DFT results

According to r2SCAN meta-GGA, orthorhombic TiO [Pmmn] has a calculated electronic band gap of 0.0 eV.
At the DFT (PBEsol) level, tetragonal Mg3AuPt2 [P4/mmm] (under 3 GPa) shows a calculated electronic band gap of 0.0 eV.
According to HSE06 hybrid DFT, the (11-20) surface of LaTlSSe [R3m] (6.4 Å film) has a calculated electronic band gap of 2.0 eV.
At the HSE06 hybrid DFT level, trigonal Be2SeS [P3m1] shows a calculated electronic band gap of 4.1 eV.
At the B3LYP level, rhombohedral SnMgPb3Te5 [R3m] (remark: doubtful: this method may have relaxed the cell to another structure than the given one) shows a calculated electronic band gap of 1.7 eV.
According to HSE06 hybrid DFT, orthorhombic FeBiY2O7 [Imma] has a calculated electronic band gap of 1.9 eV.
At the HSE06 hybrid DFT level, rhombohedral CrTeS [R-3m] shows a calculated electronic band gap of 0.0 eV.
At the HSE06 hybrid DFT level, tetragonal HgMgSe2 [I-42d] shows a calculated electronic band gap of 1.7 eV.
According to HSE06 hybrid DFT, trigonal InAl5As6 [P-31m] (under uniaxial strain of -3% in the [1-100] direction) has a calculated electronic band gap of 0.0 eV.
According to HSE06 hybrid DFT, orthorhombic PtCa2O4 [Pbca] has a calculated electronic band gap of 2.4 eV.
According to HSE06 hybrid DFT, L12 Pt3Mn [Pm-3m] (biaxially strained by +1.6% in the (110) plane) has a calculated electronic band gap of 0.0 eV.
At the HSE06 hybrid DFT level, LiAgSr2Br6 [R3] shows a calculated electronic band gap of 4.5 eV.
At the DD-r2SCANH with spin-orbit coupling level, orthorhombic SnGa2MgN4 [Pmn2_1] shows a calculated electronic band gap of 3.0 eV.
According to r2SCAN+U+rVV10, monoclinic SnMnTlCl5 [C2/c] has a calculated electronic band gap of 3.2 eV.
According to r2SCAN+D4, In2S2Se [I41md] has a calculated electronic band gap of 2.2 eV.
According to QSGW, rhombohedral BiGaMg2O6 [R3] (biaxially strained by -3% in the (10-10) plane) has a calculated electronic band gap of 4.1 eV.
According to r2SCAN meta-GGA, the tetragonal NiLaSiN(100) surface [P4/nmm] (film 9.5 angstroms in thickness) has a calculated electronic band gap of 0.0 eV.
At the HSE06 hybrid DFT level, Cu5AgSi [P4/mmm] (on the lattice of Pd5AgSi) shows a calculated electronic band gap of 0.0 eV.
According to rVV10, monoclinic C20H8S2 [P2_1/c] has a calculated electronic band gap of 1.8 eV.
According to HSE06 hybrid DFT, monoclinic C10H12AgAsF6N4 [C2/c] has a calculated electronic band gap of 4.0 eV.
According to HSE06 hybrid DFT, monoclinic Pt3Zn2O8 [C2/m] has a calculated electronic band gap of 2.8 eV.
At the HSE06 hybrid DFT level, Mg4InGaSb2N8 [Pm] shows a calculated electronic band gap of 2.4 eV.
At the r2SCAN+D3(BJ) level, triclinic C6H11NO5 [P1] (under 1 GPa) shows a calculated electronic band gap of 5.3 eV.
At the HSE06 hybrid DFT level, tetragonal Cu2BaBS4 [I-42m] shows a calculated electronic band gap of 0.0 eV.
At the vdW-DF3-opt2 level, orthorhombic Nb2K4S11 [Pca2_1] shows a calculated electronic band gap of 1.3 eV.
According to HSE06 hybrid DFT, orthorhombic MnCoLiO4 [Imma] has a calculated electronic band gap of 3.3 eV.
At the WC level, hexagonal ZnMg3O4 [P-6m2] (under 3 GPa) shows a calculated electronic band gap of 2.4 eV.
According to M08-HX, post-aragonite CaCO3 has a calculated electronic band gap of 9.4 eV.
At the HSE06 hybrid DFT level, monoclinic Pb2SrO2Se [P2_1/m] shows a calculated electronic band gap of 2.6 eV.
At the MS2 level, rhombohedral Ag5IO6 [R-3c] shows a calculated electronic band gap of 0.2 eV. Measurements on it find a band gap of 1.4 eV (optical).
At the HSE06 hybrid DFT level, rhombohedral Be4Si3BC3N [R3m] shows a calculated electronic band gap of 1.4 eV.
At the HISS+SOC level, Pb3ZnSn2S6 [C2/m] (on the lattice of Pb3CdSn2S6) shows a calculated electronic band gap of 0.8 eV.